Er3Fe2Si3 (erbium iron silicide) [Cmcm, orthorhombic], double counting: fixed, bands: r2scan, kelvin: 600 by r²SCAN+DMFT at 600 K with a fixed double counting (remark: 4f levels left out) → magnetic-ion share of the DMFT DOS at the gap edge where that share is smaller (0 if gapless or if a wide band sets the gap) 0.00 %, electronic heat capacity coefficient by DMFT 10.88 mJ/(mol K²)
Ti5Te8 [C2/m] by PBEsol+DMFT at 600 K with a fixed double counting → magnetic-ion share of the DMFT DOS at the gap edge where that share is smaller (0 if gapless or if a wide band sets the gap) 0.00 %, electronic heat capacity coefficient by DMFT 41.5 mJ/(mol K²)
B20 TcSi by r²SCAN+DMFT at 600 K with a fixed double counting → magnetic-ion share of the DMFT DOS at the gap edge where that share is smaller (0 if gapless or if a wide band sets the gap) 0.00 %, electronic heat capacity coefficient by DMFT 3.48 mJ/(mol K²)
V3Mn6C (vanadium manganese carbide) [I4/mmm, tetragonal], double counting: fixed, bands: r2scan, kelvin: 600 by r²SCAN+DMFT at 600 K with a fixed double counting → magnetic-ion share of the DMFT DOS at the gap edge where that share is smaller (0 if gapless or if a wide band sets the gap) 0.00 %, electronic heat capacity coefficient by DMFT 66 mJ/(mol K²)
GdNi4B (gadolinium nickel boride) [P6/mmm, hexagonal] by PBEsol+DMFT at 600 K with a fixed double counting → magnetic-ion share of the DMFT DOS at the gap edge where that share is smaller (0 if gapless or if a wide band sets the gap) 0.00 %, electronic heat capacity coefficient by DMFT 6.06 mJ/(mol K²)
Nb2AlC MAX phase [P63/mmc, hexagonal] by PBEsol+DMFT at 600 K with a fixed double counting → magnetic-ion share of the DMFT DOS at the gap edge where that share is smaller (0 if gapless or if a wide band sets the gap) 0.00 %, electronic heat capacity coefficient by DMFT 4.44 mJ/(mol K²) [measured: Sommerfeld coefficient 6 mJ/(mol K²) (MAX phase, low-temperature heat capacity)]
Ti5Zn2Ga intermetallic [I4/mmm, tetragonal] by PBEsol+DMFT at 600 K with a fixed double counting → magnetic-ion share of the DMFT DOS at the gap edge where that share is smaller (0 if gapless or if a wide band sets the gap) 0.00 %, electronic heat capacity coefficient by DMFT 26.24 mJ/(mol K²)
Ti10Cr2Mn5C2 [I4/mmm], double counting: fixed, bands: pbesol, kelvin: 600 by PBEsol+DMFT at 600 K with a fixed double counting → magnetic-ion share of the DMFT DOS at the gap edge where that share is smaller (0 if gapless or if a wide band sets the gap) 0.00 %, electronic heat capacity coefficient by DMFT 103 mJ/(mol K²)
Y4Ni2Zn3 [Cmmm], double counting: fixed, bands: r2scan, kelvin: 600 by r²SCAN+DMFT at 600 K with a fixed double counting → magnetic-ion share of the DMFT DOS at the gap edge where that share is smaller (0 if gapless or if a wide band sets the gap) 0.00 %, electronic heat capacity coefficient by DMFT 14.58 mJ/(mol K²)
ZrCoRhIn intermetallic [F-43m, cubic], double counting: fixed, bands: r2scan, kelvin: 600 by r²SCAN+DMFT at 600 K with a fixed double counting → magnetic-ion share of the DMFT DOS at the gap edge where that share is smaller (0 if gapless or if a wide band sets the gap) 0.00 %, electronic heat capacity coefficient by DMFT 26.4 mJ/(mol K²)
Ti5In4Ga [P4/mmm] by PBEsol+DMFT at 600 K with a fixed double counting → magnetic-ion share of the DMFT DOS at the gap edge where that share is smaller (0 if gapless or if a wide band sets the gap) 0.00 %, electronic heat capacity coefficient by DMFT 32 mJ/(mol K²)
TiV3 intermetallic [P4/nmm, tetragonal] by PBEsol+DMFT at 600 K with a fixed double counting → magnetic-ion share of the DMFT DOS at the gap edge where that share is smaller (0 if gapless or if a wide band sets the gap) 0.00 %, electronic heat capacity coefficient by DMFT 23.80 mJ/(mol K²) [measured: V0.75Ti0.25 (alloy, bcc, Im-3m): Sommerfeld coefficient 10.6 mJ/(mol K²) (normal state)]
YTiB4 (yttrium titanium boride) [P6/mmm, hexagonal] by r²SCAN+DMFT at 600 K with a fixed double counting → magnetic-ion share of the DMFT DOS at the gap edge where that share is smaller (0 if gapless or if a wide band sets the gap) 0.00 %, electronic heat capacity coefficient by DMFT 3.72 mJ/(mol K²)
TaFeB (tantalum iron boride) [P-62m, hexagonal], double counting: fixed, bands: r2scan, kelvin: 600 by r²SCAN+DMFT at 600 K with a fixed double counting → magnetic-ion share of the DMFT DOS at the gap edge where that share is smaller (0 if gapless or if a wide band sets the gap) 0.00 %, electronic heat capacity coefficient by DMFT 5.7 mJ/(mol K²)
TiCoPt2 intermetallic [P4/mmm, tetragonal] by r²SCAN+DMFT at 600 K with a fixed double counting → magnetic-ion share of the DMFT DOS at the gap edge where that share is smaller (0 if gapless or if a wide band sets the gap) 0.00 %, electronic heat capacity coefficient by DMFT 12.64 mJ/(mol K²)
V3SiN [Cmcm] by r²SCAN+DMFT at 600 K with a fixed double counting → magnetic-ion share of the DMFT DOS at the gap edge where that share is smaller (0 if gapless or if a wide band sets the gap) 0.00 %, electronic heat capacity coefficient by DMFT 8.25 mJ/(mol K²)
NaFe4Sb12 [P1] by PBEsol+DMFT at 600 K with a fixed double counting → magnetic-ion share of the DMFT DOS at the gap edge where that share is smaller (0 if gapless or if a wide band sets the gap) 0.00 %, electronic heat capacity coefficient by DMFT 71 mJ/(mol K²) [measured: NaFe4Sb12 (Im-3): Sommerfeld coefficient 145 mJ/(mol K²) (below 14 K, from the heat capacity, on a polycrystal)]
Sr2NiRh2 intermetallic [Cmce, orthorhombic] by PBEsol+DMFT at 600 K with a fixed double counting → magnetic-ion share of the DMFT DOS at the gap edge where that share is smaller (0 if gapless or if a wide band sets the gap) 0.00 %, electronic heat capacity coefficient by DMFT 27.10 mJ/(mol K²)
dicobalt phosphide (Co2P) [P-6, hexagonal] by r²SCAN+DMFT at 600 K with a fixed double counting → magnetic-ion share of the DMFT DOS at the gap edge where that share is smaller (0 if gapless or if a wide band sets the gap) 0.00 %, electronic heat capacity coefficient by DMFT 16.5 mJ/(mol K²)
VCoAl2 [P4/mmm], double counting: fixed, bands: pbesol, kelvin: 600 by PBEsol+DMFT at 600 K with a fixed double counting → magnetic-ion share of the DMFT DOS at the gap edge where that share is smaller (0 if gapless or if a wide band sets the gap) 0.00 %, electronic heat capacity coefficient by DMFT 6.8 mJ/(mol K²)
Sr2NiGa intermetallic [R3m, rhombohedral] by r²SCAN+DMFT at 600 K with a fixed double counting → magnetic-ion share of the DMFT DOS at the gap edge where that share is smaller (0 if gapless or if a wide band sets the gap) 0.00 %, electronic heat capacity coefficient by DMFT 10.08 mJ/(mol K²)
Hf2Ni3Ga5 [Cmc21] by PBEsol+DMFT at 600 K with a fixed double counting → magnetic-ion share of the DMFT DOS at the gap edge where that share is smaller (0 if gapless or if a wide band sets the gap) 0.00 %, electronic heat capacity coefficient by DMFT 9 mJ/(mol K²)
MgTi3O6 [R3] by r²SCAN+DMFT at 600 K → magnetic-ion share of the DMFT DOS at the gap edge where that share is smaller (0 if gapless or if a wide band sets the gap) 0.00 %, electronic heat capacity coefficient by DMFT 36 mJ/(mol K²)
cubic vanadium carbide (VC) by PBEsol+DMFT at 600 K with a fixed double counting → magnetic-ion share of the DMFT DOS at the gap edge where that share is smaller (0 if gapless or if a wide band sets the gap) 0.00 %, electronic heat capacity coefficient by DMFT 3.14 mJ/(mol K²) [measured: Sommerfeld coefficient 3.14 mJ/(mol K²) (nearly stoichiometric composition)]